Simulation summary

Calculations on orthorhombic Ga(SH)S (Pca21) with r²SCAN+rVV10 yield a volume of 18.7 Å³/atom.
With r²SCAN, we obtain for cubic VMo (Fd-3m) a volume of 14.4 Å³/atom.
With PET-OMAD-S (machine-learned potential), we obtain for Ag2CdGeS3Te (Pc) a volume of 24.0 Å³/atom.
Calculations on orthorhombic Sc4InSnN (Cmcm) with r²SCAN yield a volume of 20.5 Å³/atom.
With r²SCAN+rVV10, we obtain for trigonal Sc2Si5Sb3 (P3m1) a volume of 23.5 Å³/atom.
With r²SCAN, we obtain for tetragonal Sr2IrAgN (P4/mmm) a volume of 22.3 Å³/atom.
Calculations on FePd (I41/amd) (+1% biaxial strain in the (001) plane) with r²SCAN yield a volume of 13.9 Å³/atom.
With r²SCAN+rVV10, we obtain for rhombohedral La2SI2 (R-3m) a volume of 34.0 Å³/atom.
Calculations on orthorhombic TaNb2Sb3 (Imm2) with HSE yield a volume of 20.8 Å³/atom.
Calculations on monoclinic GdNiO2 (C2/m) with r²SCAN+U yield a volume of 16.1 Å³/atom.
With GGA-PBEsol, we obtain for tetragonal W2IrNi (P4/mmm) a volume of 13.9 Å³/atom.
Calculations on Li2RaGeS4 (I-42m) with r²SCAN yield a volume of 23.6 Å³/atom.
With vdW-DF3-opt2, we obtain for Sc3AsTe2 (C2/m) a volume of 23.3 Å³/atom.
Measurements on Ce2O3 (P321) find a volume of 15.80 Å³/atom (diffraction). Calculations on trigonal Ce2O3 (dicerium trioxide) (P-3m1) with SevenNet-l3i5 (machine-learned potential) yield a volume of 15.4 Å³/atom.
Calculations on monoclinic Na2YBiTe4 (P2/m) (-1% biaxial strain in the (100) plane) with GGA-PBEsol yield a volume of 31.1 Å³/atom.
Calculations on CuPt-ordered GaAlAs2 with r²SCAN+rVV10 yield a volume of 22.6 Å³/atom.